DFT results

Within PBEsol+DMFT, Ru2Ni [C2/m] is found to have a largest screened d-shell local moment in the paramagnetic phase of 0.226 Bohr magnetons, a maximum instantaneous local moment of a d shell of 1.593 Bohr magnetons and a m*/m$_{band}$ of 1.360.
Holes in the valence band of calcium ferrite-type CaAl$_2$O$_4$ was studied in r2SCAN+SOC, where its peak relaxation-time-normalized power factor at 300 K equals 7.6 ×10¹⁰ W/(m K² s), its peak relaxation-time-normalized power factor at 600 K equals 16 ×10¹⁰ W/(m K² s) and its peak relaxation-time-normalized power factor at 900 K equals 22 ×10¹⁰ W/(m K² s).
Within r2SCAN+SOC, the (0001) surface of NpPd3 [P63/mmc] (7.1 Å film) is found to have an electron work function of 4.0 eV.
A neutral vacant yttrium site ($\mathrm{Va_{Y}}$) in hexagonal YAuSi [P6$_3$mc, no. 186] (24 atoms/cell) was studied in GGA-PBEsol, where its mean density of states in a window of roughly ±0.4 eV centred on E$_F$ equals 0.399 states/eV per atom.
Within PET-OMAD-S (machine-learned potential), rhombohedral LaAlO3 [R-3c] (+0.8% uniaxial strain along [0001]) is found to have an atomic volume of 11 Å^3/atom. Experiment gives unstrained LaAlO3 (R-3c) a volume of 10.85 Å³/atom (diffraction).
Within r2SCAN+U, trigonal CuBe$_2$AlO$_4$ [P$\bar{3}$m1, no. 164] is found to have a net magnetization of 0.0 Bohr magnetons per atom.
Within r²SCAN, trigonal CaZrN$_2$O$_8$ [P$\bar{3}$, no. 147] is found to have a formation energy per atom of -1.4 eV per atom.
Within r²SCAN, monoclinic Na$_4$PtIn$_3$O$_8$ [C2/m, no. 12] is found to have an E(VB) − E(VB−1) in the spin channel of the valence-band maximum of 0.84 eV.
Within r²SCAN, the (100) surface of Cs2CuBrCl6 [I4/mmm] (7.5 Å film) is found to have a surface IP of 7.0 eV.
Within HSE06+SOC, hole transport in orthorhombic BaF4OTi [Pbcm, no. 57] is found to have a S at carrier concentration 1e+18 cm⁻³ and T = 900 K of 770 μV/K, a S at carrier concentration 1e+19 cm⁻³ and T = 900 K of 571 μV/K, a S at carrier concentration 1e+20 cm⁻³ and T = 900 K of 372 μV/K and a S at carrier concentration 1e+21 cm⁻³ and T = 900 K of 170 μV/K.
Within r2SCAN+rVV10, LiZn2InTe4 [I-42m] is found to have an atomic volume of 30 Å^3/atom.
tetragonal SrHf$_2$Pt$_2$ [I4/mmm, no. 139] was studied in r²SCAN, where its bulk elastic modulus equals 106 GPa.
LaTi4S8 [R-3m] was studied in r²SCAN, where its shear elastic modulus equals 37.7 GPa, its elastic modulus (E) equals 93.2 GPa, its Poisson ratio equals 0.24, its mass density equals 3.45 g/cm^3, its bulk modulus under hydrostatic loading equals 58.2 GPa and its universal anisotropy index A^U equals 0.91.
Ba3CaLa2N4 [Pm] was studied in r²SCAN, where its lattice parameter a equals 6.605 Å, its b-axis lattice constant equals 3.804 Å, its c equals 10.70 Å, its mass density equals 4.959 g/cm^3, its mean NN distance equals 2.597 Å and its cell angle beta (conventional cell) equals 101.7 degrees.
monoclinic RbCuGaF$_6$ [C2, no. 5] was studied in r²SCAN, where its formation energy per atom equals -2.6 eV per atom.
A silicon dopant on an arsenic site ($\mathrm{Si_{As}}$) in xenotime-type holmium orthoarsenate was studied in r2SCAN with HSE06 band edges (remark: further charges may be stable), where its unpaired electron count at charge 0 equals 1 and its unpaired electron count at charge -1 equals 0.00.